## Ba<sub>2</sub>Ru<sub>3</sub>O<sub>10</sub> (#12)
r²SCAN results
max. atomic moment: 1.12 Bohr magnetons
μ_0M_s: 0.01 T
magnitude of the spin polarization at the Fermi level: 4 %

## LaCu3Cr4O12 (Im-3)
r2SCAN+U results
max. atomic moment: 2.24 Bohr magnetons
μ_0M_s: 0.00 T
energy of the lowest non-ferromagnetic order relative to the ferromagnetic state: -111 meV per magnetic atom
experimental value: ordered moment 1.6 μB (for Cr, 5 K, neutron powder diffraction)

## Ba<sub>2</sub>Gd<sub>5</sub>Sb<sub>3</sub>Te<sub>4</sub> (#166)
r²SCAN results
remark: the magnetic order is undecided
max. atomic moment: 7.11 Bohr magnetons
μ_0M_s: 0.00 T
magnitude of the spin polarization at the Fermi level: 0.00 %
energy of the lowest non-ferromagnetic order relative to the ferromagnetic state: -10 meV per magnetic atom

## BaMo2TcO9 (P-3m1)
r2SCAN+U results
max. atomic moment: 0.93 Bohr magnetons
μ_0M_s: 0.00 T
magnitude of the spin polarization at the Fermi level: 0.00 %
energy of the lowest non-ferromagnetic order relative to the ferromagnetic state: -101 meV per magnetic atom

## Ni<sub>2</sub>IrPt<sub>2</sub> (#12)
r2SCAN+rVV10 results
max. atomic moment: 0.87 Bohr magnetons
μ_0M_s: 0.49 T
magnitude of the spin polarization at the Fermi level: 29 %
energy of the lowest non-ferromagnetic order relative to the ferromagnetic state: 21 meV per magnetic atom

## Lu3FeCo2C3 (P-4m2)
r²SCAN results
max. atomic moment: 1.88 Bohr magnetons
μ_0M_s: 0.00 T
magnitude of the spin polarization at the Fermi level: 0.00 %
energy of the lowest non-ferromagnetic order relative to the ferromagnetic state: -83.6 meV per magnetic atom

## Mn<sub>4</sub>Rh<sub>6</sub>CuAuIn<sub>4</sub> (#4)
r²SCAN results
max. atomic moment: 4.05 Bohr magnetons
μ_0M_s: 0.85 T
magnitude of the spin polarization at the Fermi level: 5 %
energy of the lowest non-ferromagnetic order relative to the ferromagnetic state: 5 meV per magnetic atom

## Fe5Ir3 (Cmmm)
r²SCAN results
max. atomic moment: 3.28 Bohr magnetons
μ_0M_s: 2.04 T
magnitude of the spin polarization at the Fermi level: 37 %
energy of the lowest non-ferromagnetic order relative to the ferromagnetic state: 115 meV per magnetic atom

## KFeSe<sub>2</sub> (#36)
r²SCAN results
max. atomic moment: 3.51 Bohr magnetons
μ_0M_s: 0.00 T
energy of the lowest non-ferromagnetic order relative to the ferromagnetic state: -397 meV per magnetic atom
experimental value: KFeSe2 (C2/c): ordered moment 3 μB (powder, for Fe, neutron diffraction)

## V4Mo2O13 (C2/m)
r2SCAN+U results
max. atomic moment: 0.95 Bohr magnetons
μ_0M_s: 0.30 T
magnitude of the spin polarization at the Fermi level: 100 %
energy of the lowest non-ferromagnetic order relative to the ferromagnetic state: 10 meV per magnetic atom

## WMn<sub>2</sub>B<sub>4</sub> (#71)
r²SCAN results
max. atomic moment: 2.16 Bohr magnetons
μ_0M_s: 0.82 T
magnitude of the spin polarization at the Fermi level: 29 %
energy of the lowest non-ferromagnetic order relative to the ferromagnetic state: 19 meV per magnetic atom

## Y<sub>2</sub>MgCo<sub>5</sub>Ni<sub>4</sub> (#160)
r²SCAN results
remark: the magnetic order is undecided
max. atomic moment: 1.82 Bohr magnetons
μ_0M_s: 0.60 T
magnitude of the spin polarization at the Fermi level: 57 %
energy of the lowest non-ferromagnetic order relative to the ferromagnetic state: 1 meV per magnetic atom

## Co6AlGe (P4/mmm)
r²SCAN results
max. atomic moment: 1.98 Bohr magnetons
μ_0M_s: 1.18 T
magnitude of the spin polarization at the Fermi level: 15 %
energy of the lowest non-ferromagnetic order relative to the ferromagnetic state: 150 meV per magnetic atom

## TiCrC2 (R-3m)
r²SCAN results
remark: the magnetic order is undecided
max. atomic moment: 1.77 Bohr magnetons
μ_0M_s: 0.55 T
magnitude of the spin polarization at the Fermi level: 70 %
energy of the lowest non-ferromagnetic order relative to the ferromagnetic state: 1 meV per magnetic atom

## BiSc<sub>11</sub>W<sub>12</sub>O<sub>48</sub> (#10)
r2SCAN+U results
max. atomic moment: 0.45 Bohr magnetons
μ_0M_s: 0.00 T

## CaNi<sub>31</sub> (#139)
r²SCAN results
max. atomic moment: 0.87 Bohr magnetons
μ_0M_s: 0.73 T
magnitude of the spin polarization at the Fermi level: 75 %
energy of the lowest non-ferromagnetic order relative to the ferromagnetic state: 33 meV per magnetic atom